Computed values

Experimentally, ZrN (Fm-3m) has a C44 of 138 GPa (295 K, neutron scattering). rev-vdW-DF2 gives B1 ZrN an elastic stiffness constant C33 of 561 GPa, an elastic stiffness constant C44 of 118 GPa and an elastic stiffness constant C66 of 118 GPa.